DFT results

Compound & Symmetry & Case & Functional & Remark & Result & expt. \\
\hline
B2 ZrCo & - & - & MACE-MPA-0 (machine-learned potential) & not the ground state & atomic volume 16.3 Å³/atom & volume 16.09 Å³/atom (diffraction) \\
SnIn$_{2}$LiBr$_{5}$ & #36 & - & r²SCAN+rVV10 & - & principal EFG component V$_{zz}$ at the Li site 0.035 ×10²¹ V/m²; EFG asymmetry parameter η at the Li site 0.61; magnitude of the Li quadrupole coupling constant 0.034 MHz; Li NQR frequency ν$_{NQR}$ (highest line) 0.018 MHz; principal EFG component V$_{zz}$ at the Sn site -5.79 ×10²¹ V/m²; EFG asymmetry parameter η at the Sn site 0.41 & - \\
orthorhombic ScGdO$_{3}$ & - & ion: O, by: vacancy, directions: 3 & a search for hops corrected in HSE06 (with a learned potential, which alone relaxed some or all structures) & here with no correction for the supercell's size & activation energy for oxygen migration in all three dimensions by the vacancy mechanism, calculated with HSE06 0.59 eV & - \\
Zn$_{5}$IrNi$_{14}$N$_{4}$ & #83 & - & r²SCAN & - & D$_{calc}$ 9.10 g cm⁻³; cohesive energy E$_{c}$ 4.27 eV atom⁻¹; DOS at E$_{F}$ 0.538 per eV per atom & - \\
Sn$_{2}$Al$_{4}$La$_{3}$ & #12 & - & r²SCAN & - & formation energy from the elements -0.65 eV atom⁻¹ & - \\
LiBaCeBr6 & P-31c & - & r²SCAN+U & - & average Bader volume of Li 4.1 Å3; average Bader volume of Ba 29.5 Å3; average Bader volume of Ce 21.1 Å3; average Bader volume of Br 43.8 Å3 & - \\
Rh$_{2}$NiScB & #123 & - & r²SCAN & metallic, and in good metals electrons carry most of the heat & Pugh ratio (K/G) 2.19; speed of sound (longitudinal) 6.32 km/s; shear-wave speed c$_{s}$ 3.37 km/s; average sound velocity 3.76 km/s; Θ$_{D}$ 477 K; lower limit of lattice thermal conductivity 1.3 W/(m·K) & - \\
ZrGe$_{2}$O$_{6}$ & #162 & - & r²SCAN & - & single-axis rms displacement u$_{rms}$ (Zr, 0 K) 0.033 angstrom; single-axis rms displacement u$_{rms}$ (Ge, 0 K) 0.032 angstrom; single-axis rms displacement u$_{rms}$ (O, 0 K) 0.050 angstrom & - \\